DFT results

Compound & Space group & Case & Functional & Remark & Result & measured \\
\hline
Ir1 Nb2 Ti3 & Cmmm & - & r²SCAN & - & resistivity times mean free path along worst axis 11.5 ×10⁻¹⁶ Ω m² & - \\
In2 Ir1 O6 & Pnnm & - & MACE-MPA-0 (machine-learned potential) & - & lowest optical phonon at the zone centre (negative if imaginary) 57.66 cm⁻¹ & - \\
Na3 Sb2 Sc1 Se6 & C2/m & - & r2SCAN+rVV10 & - & electron density of states mass 1.2 m_e; effective density of conduction states at 300 K 3.4e+19 per cm³; distance to the next conduction band 0.54 eV; hole mass 0.40 m_e; hole density of states mass 0.76 m_e; effective density of valence states at 300 K 1.6e+19 per cm³ & - \\
Ca2 Cl1 N1 & R-3m & - & r²SCAN & - & nearest neighbours (Ca–N) 2.43 Å; nearest neighbours (Ca–Cl) 2.95 Å & - \\
Ag2 Br6 Mn1 Sn1 & R-3 & - & r2SCAN+U+rVV10 & - & calculated least direct gap 2.86 eV; calculated band gap with spin-orbit coupling 2.79 eV & - \\
ordered AlAs0.4Sb0.6 & Cm & - & rev-vdW-DF2 & - & electron effective mass 0.36 electron masses & - \\
Cs2 Np2 S5 & Cmce & - & r2SCAN+rVV10 & - & energy above hull 8 meV/atom; cohesive energy 4.73 eV/atom; density 6.07 g/cm³; formation energy with spin-orbit coupling -1.746 eV/atom & - \\
Ga2 In1 N3 & Cmc21 & free holes & r2SCAN+SOC & - & Seebeck coefficient at 600 K (doping 1e+18 per cm³) 712 μV/K; Seebeck coefficient at 600 K (doping 1e+19 per cm³) 514 μV/K; Seebeck coefficient at 600 K (doping 1e+20 per cm³) 318 μV/K; Seebeck coefficient at 600 K (doping 1e+21 per cm³) 140 μV/K & - \\
Ru4 Sc1 V3 & P4/mmm & - & r²SCAN & - & log moment slope with log volume 4.88; hydrostatic bulk modulus 212 GPa & - \\
La3 Mg2 Ni4 & C2/m & - & r²SCAN & - & mean Bader basin volume (La) 24.9 Å³; mean Bader basin volume (Mg) 8.5 Å³; mean Bader basin volume (Ni) 24.9 Å³ & - \\
Mg2 Mn1 O6 W1 & P21/c & - & r2SCAN+U & - & sizes of spin moments (with spin-orbit coupling, Mn) 4.06 μB & - \\
Au1 K1 O8 S2 & C2/c & - & HSE06 & - & calculated least direct gap 3.22 eV; calculated band gap with spin-orbit coupling 3.24 eV; calculated least direct gap with spin-orbit coupling 3.30 eV & - \\
Hg1 La2 O4 & Pnma & - & r²SCAN & - & calculated band gap 2.95 eV & - \\
Ba3 O8 V2 & R-3m & - & rev-vdW-DF2 & - & lattice constant a 5.776 Å; lattice constant c 21.333 Å & a = 5.785, c = 21.317 Å (powder X-ray diffraction) \\
PdPTe & Pbcn & - & HSE06 & - & calculated band gap 0.91 eV & - \\
F-43m TiCoSb(110) on I4mm BaSrTi2O6(100) [perovskite (110)] & - & - & r2SCAN+rVV10 with HSE06 band edges & - & valence offset (film less substrate) 2.98 eV; conduction offset (film less substrate) 1.08 eV & - \\
amorphous hafnium strontium oxide (Hf0.64Sr0.36O1.64) & - & - & r²SCAN & a learned potential made the glass & static dielectric constant 15.847 & - \\
stannite Cu2CdGeSe4 & I-42m & - & r²SCAN & - & volume 23.1 Å³ per atom & - \\
m-LaNbO4 & - & free holes & HSE06+SOC & - & Seebeck coefficient at 300 K (doping 1e+18 per cm³) 680 μV/K; Seebeck coefficient at 300 K (doping 1e+19 per cm³) 482 μV/K; Seebeck coefficient at 300 K (doping 1e+20 per cm³) 287 μV/K; Seebeck coefficient at 300 K (doping 1e+21 per cm³) 112 μV/K & - \\
Nb1 Ru3 Si2 V1 & R3m & (0001) in-plane biaxial strain of +2% & r²SCAN & - & mean in-plane stress, positive in tension 8.151 GPa & - \\
CsTlSnBr6 & P312 & - & r2SCAN+rVV10 shifted to the HSE06 gap & - & refractive index at 589 nm (across c) 1.91; refractive index at 589 nm (along c) 1.85 & - \\
Ge1 In1 S5 Ta1 & P-1 & - & r²SCAN & - & energy above hull 97 meV/atom; cohesive energy 4.33 eV/atom; density 4.45 g/cm³; formation energy with spin-orbit coupling -0.703 eV/atom & - \\
Heusler Ni2ZrIn & - & - & r²SCAN & - & interband ε2 (0.5 eV) 47; interband ε2 (0.75 eV) 48; interband ε2 (1 eV) 21; interband ε2 (1.25 eV) 13; interband ε2 (1.5 eV) 12; interband ε2 (2 eV) 14 & - \\
karrooite (MgTi2O5) & - & - & r²SCAN & - & field gradient Vzz (Mg) -0.097 ×10²¹ V/m²; field gradient's asymmetry (Mg) 0.98; quadrupole coupling size (Mg) 0.467 MHz; highest NQR line (Mg) 0.124 MHz; field gradient Vzz (Ti) 1.72 ×10²¹ V/m²; field gradient's asymmetry (Ti) 0.17 & - \\
Sc5Ge2Sb2 & Cmce & - & r²SCAN & - & mean Bader charge (Sc) 1.50 e; mean Bader charge (Ge) -1.99 e; mean Bader charge (Sb) -1.75 e & - \\
Fe3 Ho2 Si5 & P4/mnc & - & r²SCAN & 4f moments left out & log moment slope with log volume 8.18; hydrostatic bulk modulus 137 GPa & - \\
Lu3Y5O12 & P1 & - & r²SCAN & signs depend on the cell's orientation & Pockels coefficient (r53) 0.05 pm/V; Pockels coefficient (r33) -0.05 pm/V; Pockels coefficient (r21) 0.05 pm/V; Pockels coefficient (r12) 0.04 pm/V; Pockels coefficient (r42) -0.04 pm/V; Pockels coefficient (r41) 0.03 pm/V & - \\
Na4 P2 Zn1 & R-3m & - & PBEsol+U & - & calculated band gap 0.80 eV & - \\
Cd1 Hg3 Se3 Te1 & Cm & - & WC & - & formation energy -0.29 eV per atom & - \\
As1 C2 Sb1 Sc4 & P-6m2 & - & r²SCAN & - & lattice constant a 3.419 Å; lattice constant c 13.58 Å; density 4.836 g/cm³; mean distance to the nearest neighbour 2.467 Å & - \\
As2 Ge2 Te5 & P-3m1 & - & r2SCAN+rVV10 & - & electrons per atom (filled shells, Ge 4s) 1.8; band centre from the valence band top (filled shells, Ge 4s) -7.49 eV; electrons per atom (filled shells, Ge 4p) 2.2; band centre from the valence band top (filled shells, Ge 4p) -4.05 eV; electrons per atom (filled shells, As 4s) 1.9; band centre from the valence band top (filled shells, As 4s) -10.95 eV & - \\
FrBiO3 & R-3 & - & r²SCAN & - & formation energy -1.19 eV per atom & - \\